Calculated properties

Boltzmann equation in PET-MAD, on a structure that the potential relaxed and DFT didn't run on MgGeAs2 [I-42d], temperature: 300 finished: ratio of coherences' conductivity κ_C to total lattice thermal conductivity at room temperature (Boltzmann equation, machine-learned force field) = 1.00 %, proportion of heat-carrying phonon scattering due to 4-phonon interactions at room temperature (Peierls-Boltzmann equation, machine-learning force field) = 9.0 %, mean free path above which phonons carry half of the heat at room temperature (Boltzmann transport, machine-learned potential) = 181.2 nm, a-axis lattice thermal conductivity at room temperature (BTE, machine-learned potential) = 16.34 W/(m K), b-axis lattice thermal conductivity at room temperature (machine-learned interatomic potential, phonon BTE) = 16.34 W/(m K), κ_L along c at room temperature (MLIP-BTE) = 17.07 W/(m K)
r2SCAN meta-GGA run on Ga2ZnSe4 [P-42m], small electron polaron (remark: no self-trapped carrier was found) finished: self-trapping energy = 0.00 eV
r2SCAN meta-GGA run on Mg3BaGeN4 [Cm] finished: per-axis rms displacement of Ba atoms from equilibrium at 298 K = 0.082 Å, per-axis rms displacement of Mg atoms from equilibrium at 298 K = 0.075 Å, per-axis rms displacement of Ge atoms from equilibrium at 298 K = 0.061 Å, per-axis rms displacement of N atoms from equilibrium at 298 K = 0.075 Å
r2SCAN+U+rVV10 run on WTeBr9 [P21/m] finished: elastic modulus c44 = 3.2 GPa, elastic modulus c55 = 4.4 GPa, elastic modulus c66 = 7.6 GPa, elastic modulus c15 = -0.8 GPa, elastic modulus c25 = 1.1 GPa, elastic modulus c35 = 0.8 GPa
r2SCAN+rVV10 run on GaCsSe3 [P21/c] finished: linear pressure coefficient of E_g = -9.7 meV/GPa, calculated volume deformation potential of the band gap a_V = 0.15 eV, calculated a_V (lowest direct gap) = -0.34 eV, bulk modulus of elasticity = 15.3 GPa
r2SCAN meta-GGA run on In6S7 [P21/m], +0.75% biaxial strain in the (001) plane finished: unit-cell parameter a = 9.238 Å, b-axis lattice constant = 3.938 Å, lattice constant c = 17.25 Å, crystal density = 4.944 g/cm3, mean nearest-neighbour (NN) spacing = 2.604 Å, minimum first-shell distance around In = 2.527 Å [lab value: In6S7 (P21/m): a = 9.09, b = 3.887 Å (crystal structure determination, on the paper's own axes)]
HSE06 with spin–orbit coupling run on Y2P4O13 [C2221], electron carriers finished: Seebeck coefficient (1e+18 cm⁻³ doping, 600 K) = -506 μV/K, Seebeck coefficient (1e+19 cm⁻³ doping, 600 K) = -310 μV/K, Seebeck coefficient (1e+20 cm⁻³ doping, 600 K) = -133 μV/K, Seebeck coefficient (1e+21 cm⁻³ doping, 600 K) = -13 μV/K
r2SCAN meta-GGA run on In2AgCuPd2Zr2 [P-4m2] finished: compression modulus = 137 GPa
r2SCAN meta-GGA run on RuMgBiO6 [P-31c] finished: u_rms,∥c(Bi, 298 K) = 0.092 Å, root mean square atomic displacement (Bi, ⊥ c, 298 K) = 0.063 Å, u_rms,∥c(Mg, 298 K) = 0.084 Å, root mean square atomic displacement (Mg, ⊥ c, 298 K) = 0.085 Å, u_rms,∥c(Ru, 298 K) = 0.071 Å, root mean square atomic displacement (Ru, ⊥ c, 298 K) = 0.059 Å
r2SCAN+U run on FeGd3O6 [Cmc21], at 300 K finished: κ_ph ∥ a = 4.4 W/(m K), lattice thermal conductivity along the b axis = 3.8 W/(m K), κ_L along c = 6.0 W/(m K)
r2SCAN with spin–orbit coupling run on Cr2CoB2 [P4/mbm] finished: spin magnetisation = 1.21 T
r2SCAN+rVV10 run on Sb(0001)/wurtzite-type AlN(10−10) finished: interfacial distance = 2.37 Å
PET-OMat-S+D3(BJ) (machine-learned potential) run on SO2 [P212121], at 2 GPa finished: minimum optical phonon frequency ω_min at the Γ point (imaginary modes negative) = 63.97 cm-1
r2SCAN meta-GGA run on FeTaTi3 [C2/m] (remark: metallic, and in good metals electrons carry most of the heat) finished: ratio of bulk modulus to shear modulus = 2.52, longitudinal speed of sound = 5.06 km/s, transverse wave speed c_T = 2.58 km/s, mean sound speed = 2.89 km/s, T_D = 343 K, minimum lattice thermal conductivity = 0.91 W/(m K)
r2SCAN meta-GGA run on Al4Au7Y3 [C2/m] finished: CIELAB lightness L* = 81, a* coordinate in CIELAB color space = 1, b* = 4, CIELAB chroma = 4
r2SCAN meta-GGA run on IrCsO4 [I41/a] finished: calculated energy band gap = 1.10 eV